SiSn (Cm), P = 6 GPa; PET-OMat-S (machine-learned potential); lowest optical phonon frequency at Γ (imaginary shown as negative) 42.75 1/cm
Li2TlPuCl8 (Cmmm); r2SCAN+rVV10; me* along a 0.41 mₑ; conduction-band effective mass along c 0.50 mₑ; me*[010] 2.1 mₑ
YTaO4 (P2_1/c), electron transport; r2SCAN with spin–orbit coupling; (S²σ/τ)_max at T = 300 K 9.9 ×10¹⁰ W/(m K² s); (S²σ/τ)_max at T = 600 K 21 ×10¹⁰ W/(m K² s); (S²σ/τ)_max at T = 900 K 31 ×10¹⁰ W/(m K² s)
MgZr2Zn2 (Cmmm); r²SCAN; spectral extent of optical hyperbolicity 0.00 eV; mean imaginary part of the interband dielectric function from 800 to 2500 nm 29
yttrium antimonide (100)/InGaP2 (100) [zincblende (110)] stack; r2SCAN+rVV10; shortest film–substrate distance 2.58 Å; interfacial dipole energy -0.589 eV
WRu3 (P-6m2), 300 K; r²SCAN; cubic force at classical thermal amplitudes (% of harmonic) 13; percentage contribution of four-phonon processes to the scattering of heat-carrying phonons 7; Wigner coherence term as a percentage of total κL 0.00
CuV2Te2O10 (P-1); r2SCAN+U; Neel temperature 12 K; mean-field critical temperature 19 K; paramagnetic Curie temperature θp -18 K; magnon band width 10 meV; maximum spin-wave velocity 7.2 km s⁻¹; lowest magnon velocity 1.7 km s⁻¹
C30H28Cu2N6O12 (P-1); HSE06; largest absolute integrated magnetization in any Cu atomic sphere 0.72 Bohr magnetons
GaSbAs2 (R-3m); SOGGA; calculated energy band gap 0.00 eV
beta-TaNO (P21/c), -2% biaxial strain in the (001) plane; HSE06; calculated direct band gap 3.233 eV; vs expt.: unstrained TaNO (P21/c): smallest direct gap = 2.67 eV (powder, optical)
ScGaF6 (Fm-3m); PET-MAD-S 1.6 (machine-learned potential); lowest optical phonon frequency at Γ (imaginary shown as negative) -56.55 1/cm
Zr3PdSb7 (Pnma); r²SCAN; g(EF) 0.28 per eV per atom
BeCN2 (I-4m2), +2% axial strain in the [001] direction; PBEsol; lowest optical phonon frequency at Γ (imaginary shown as negative) 354.2 1/cm; κL (⊥ c, 300 K) 67.48 W/m·K
C12H20N14Ni (P-1); r2SCAN+rVV10; conduction-band effective mass 11° off the ac-plane normal 0.97 mₑ; effective mass of electrons at an angle of 13° to the crystallographic a axis 2.4 mₑ; electron effective mass along a direction 23° from [101] 4.6 mₑ
CaMn2P2 (0001) (P-3m1), terminated by half a plane of Ca over P, from the bulk band edges; HSE06 (remark: The ionisation energy lies outside the usual range, so it may be wrong); surface ionization potential 1.86 eV
cobalt distannide contact to F-terminated diamond (001); r2SCAN with HSE06 band edges (remark: this method failed its lab check); Ec − EF at the interface 1.43 eV; EF − Ev at the interface 3.87 eV
RhCl4F6 (P2_1/c); r2SCAN+rVV10; zz component of the Rh electric-field-gradient tensor in its principal axis system 19.5 ×10²¹ V/m²; quadrupole asymmetry parameter for rhodium 0.08
Sr2Ir4Ge3Sb (P-4m2); r²SCAN; absorption cross section per particle volume (C_abs/V) for a small sphere immersed in water, 400 to 700 nm 22 μm²/μm³; absorption cross section per particle volume (C_abs/V) for a small sphere immersed in water, 700 to 1350 nm 5.3 μm²/μm³
Sr3Al2As4 (C2/c); r2SCAN with spin–orbit coupling; spin splitting ΔEVB 0.00 meV; spin-splitting parameter α of the valence band 0.00 eV Å; magnitude of the conduction-band spin splitting 0.00 meV; SOC-induced spin-splitting parameter α (conduction band) 0.00 eV Å
Tl3Bi2SbTe6 (C2/m); r2SCAN+rVV10; m* of holes at 3° from the normal to (001) 0.25 mₑ; hole mass transverse to that direction 0.12 mₑ
LaMg3As3 (P6_3/mmc), holes; HSE06 with spin–orbit coupling; thermoelectric power at 300 K and a carrier density of 1e+18 cm⁻³ 544 uV/K; thermoelectric power at 300 K and a carrier density of 1e+19 cm⁻³ 346 uV/K; thermoelectric power at 300 K and a carrier density of 1e+20 cm⁻³ 148 uV/K; thermoelectric power at 300 K and a carrier density of 1e+21 cm⁻³ 35 uV/K
TiVCAs (P6_3mc); r²SCAN; interband ε2 at 3 eV 12; interband ε2 at 5 eV 13
NiMnSb (110)/tantalum arsenide (001) stack; r2SCAN+rVV10; shortest film–substrate distance 2.40 Å; work function difference (NiMnSb minus TaAs) 0.20 eV
In4P3Sb (Amm2), (100) biaxial strain, ε = +0.75%; r²SCAN; longest In bond length in the first coordination shell 2.772 Å; relative change in the (100) interplanar spacing -0.495 %